| Compound | Space group | Functional | Remark | Result | expt. |
|---|---|---|---|---|---|
| CuAlTeSe | I212121 | r²SCAN | - | constant-volume heat capacity at 50 K 34.4 J/(mol K); constant-volume heat capacity at 100 K 63.2 J/(mol K); constant-volume heat capacity at 200 K 86.0 J/(mol K); constant-volume heat capacity at 298 K 92.8 J/(mol K); constant-volume heat capacity at 600 K 98.0 J/(mol K); constant-volume heat capacity at 1000 K 99.2 J/(mol K) | - |
| ZrTiSn | P4/nmm | r²SCAN | - | formation energy relative to the convex hull 0.0 meV atom⁻¹; cohesive energy 5.08 eV atom⁻¹; DOS at the Fermi level 0.54 per eV per atom; Sommerfeld parameter γ from the bare DOS at E_F 3.78 mJ/(mol K²); density 6.76 g/cc; formation energy per atom including spin-orbit coupling -0.533 eV atom⁻¹ | - |
| Ga2MnZr6 | P-62m | r²SCAN | - | formation energy relative to the convex hull 57 meV atom⁻¹; cohesive energy 5.11 eV atom⁻¹; DOS at the Fermi level 1.04 per eV per atom; Sommerfeld parameter γ from the bare DOS at E_F 22.05 mJ/(mol K²); density 6.76 g/cc | - |
| In5Cu7Zr | Imm2 | r²SCAN | - | formation energy relative to the convex hull 22 meV atom⁻¹; cohesive energy 3.56 eV atom⁻¹; DOS at the Fermi level 0.30 per eV per atom; Sommerfeld parameter γ from the bare DOS at E_F 9.1 mJ/(mol K²); density 8.78 g/cc | - |
| melt-quenched amorphous Al2O3-Y2O3-SiO2 (molar ratio 36:24:40) | - | r²SCAN+rVV10 | a learned potential made the glass | vibrational entropy at 300 K 1.91 k_B per atom; zero-point energy 86.1 meV atom⁻¹ | - |
| Pt4CoGe3 | I4/mmm | PBEsol+DMFT | - | Sommerfeld coefficient γ 99.12 mJ/(mol K²) | - |
| SnInTi | P2_1/m | PBEsol+DMFT | - | Sommerfeld coefficient γ 6.249 mJ/(mol K²) | - |
| melt-quenched amorphous Ga2O3-SnO2-HfO2 (molar ratio 43.9:41.7:14.4) | - | r²SCAN+rVV10 | a learned potential made the glass | vibrational entropy at 300 K 2.30 k_B per atom; zero-point energy 70.2 meV atom⁻¹ | - |
| Sn6Ni6Y | Immm | r²SCAN | - | formation energy relative to the convex hull 78 meV atom⁻¹; cohesive energy 4.23 eV atom⁻¹; DOS at the Fermi level 0.38 per eV per atom; Sommerfeld parameter γ from the bare DOS at E_F 11.7 mJ/(mol K²); density 8.88 g/cc; formation energy per atom including spin-orbit coupling -0.260 eV atom⁻¹ | - |
| W5Si6 | I4/mmm | r²SCAN, harmonic | - | r2SCAN ratio of the top to the bottom of the first phonon gap (1 if gapless) 1.25; zero-point energy (r2SCAN) 48.0 meV atom⁻¹; r2SCAN vibrational entropy at 298 K 258 J/(mol K) | - |
| EuSi | Cmcm | r²SCAN | - | formation energy relative to the convex hull 0.0 meV atom⁻¹; cohesive energy 4.10 eV atom⁻¹; DOS at the Fermi level 0.82 per eV per atom; Sommerfeld parameter γ from the bare DOS at E_F 3.88 mJ/(mol K²); density 5.99 g/cc | density 5.693 g/cm³ (X-ray) |
| FeNi14Al | Amm2 | r²SCAN | - | formation energy relative to the convex hull 66 meV atom⁻¹; cohesive energy 4.66 eV atom⁻¹; DOS at the Fermi level 1.05 per eV per atom; Sommerfeld parameter γ from the bare DOS at E_F 39.7 mJ/(mol K²); density 8.74 g/cc | - |
| CoRh4Ga5 | P4/mmm | r²SCAN | - | formation energy relative to the convex hull 0.0 meV atom⁻¹; cohesive energy 4.69 eV atom⁻¹; DOS at the Fermi level 0.27 per eV per atom; Sommerfeld parameter γ from the bare DOS at E_F 6.3 mJ/(mol K²); density 10.3 g/cc | - |
| Au3NiO6 | P3_121 | r²SCAN+U, harmonic, at constant volume | - | C_V at 298 K (harmonic, r²SCAN+U) 185 J/(mol K) | - |
| NiO2 | P6_3mc | r²SCAN+U+rVV10 | - | constant-volume heat capacity at 50 K 3.3 J/(mol K); constant-volume heat capacity at 100 K 10.5 J/(mol K); constant-volume heat capacity at 200 K 31.8 J/(mol K); constant-volume heat capacity at 298 K 48.0 J/(mol K); constant-volume heat capacity at 600 K 66.3 J/(mol K); constant-volume heat capacity at 1000 K 71.7 J/(mol K) | - |
| FeZrSi2 | Pnma | r²SCAN | - | formation energy relative to the convex hull 85 meV atom⁻¹; cohesive energy 5.48 eV atom⁻¹; DOS at the Fermi level 0.21 per eV per atom; Sommerfeld parameter γ from the bare DOS at E_F 1.96 mJ/(mol K²); density 5.94 g/cc | - |
| Ir5MoTi6 | Cmmm | r²SCAN | - | formation energy relative to the convex hull 23 meV atom⁻¹; cohesive energy 6.65 eV atom⁻¹; DOS at the Fermi level 0.63 per eV per atom; Sommerfeld parameter γ from the bare DOS at E_F 17.8 mJ/(mol K²); density 12.48 g/cc; formation energy per atom including spin-orbit coupling -0.867 eV atom⁻¹ | - |
| Pd8SiP2 | C2/m | r²SCAN | - | formation energy relative to the convex hull 42 meV atom⁻¹; cohesive energy 4.54 eV atom⁻¹; DOS at the Fermi level 0.35 per eV per atom; Sommerfeld parameter γ from the bare DOS at E_F 9.1 mJ/(mol K²); density 9.88 g/cc | - |
| W | Pm-3n | r²SCAN | - | formation energy relative to the convex hull 111 meV atom⁻¹; cohesive energy 7.86 eV atom⁻¹; DOS at the Fermi level 0.30 per eV per atom; Sommerfeld parameter γ from the bare DOS at E_F 0.71 mJ/(mol K²); density 18.92 g/cc; formation energy per atom including spin-orbit coupling 0.103 eV atom⁻¹ | density 19 g/cm³ (β-W (A15), X-ray density from lattice constant); W (Im-3m): cohesive energy 8.8 eV per atom (sublimation energy), Sommerfeld coefficient 1.01 mJ/(mol K²) (from 0.35 to 25 K, from the heat capacity) |
| NbP2 | C2/m | PBEsol+DMFT | - | Sommerfeld coefficient γ 0.297 mJ/(mol K²) | - |
| Sn2Cu4Sc3Si2 | Immm | r²SCAN | - | formation energy relative to the convex hull 60 meV atom⁻¹; cohesive energy 4.47 eV atom⁻¹; DOS at the Fermi level 0.19 per eV per atom; Sommerfeld parameter γ from the bare DOS at E_F 5.0 mJ/(mol K²); density 6.14 g/cc; formation energy per atom including spin-orbit coupling -0.515 eV atom⁻¹ | - |
| Mo5GeB2 | I4/mcm | r²SCAN | - | formation energy relative to the convex hull 27 meV atom⁻¹; cohesive energy 5.87 eV atom⁻¹; DOS at the Fermi level 0.60 per eV per atom; Sommerfeld parameter γ from the bare DOS at E_F 11.36 mJ/(mol K²); density 9.27 g/cc | - |
| Mg2SeS | R-3m | r²SCAN, harmonic | - | r2SCAN ratio of the top to the bottom of the first phonon gap (1 if gapless) 1; zero-point energy (r2SCAN) 36.2 meV atom⁻¹; r2SCAN vibrational entropy at 298 K 116.0 J/(mol K) | - |
| amorphous Ge5Se50Te45 | - | r²SCAN+rVV10 | a learned potential made the glass | vibrational entropy at 300 K 5.72 k_B per atom; zero-point energy 20.7 meV atom⁻¹ | - |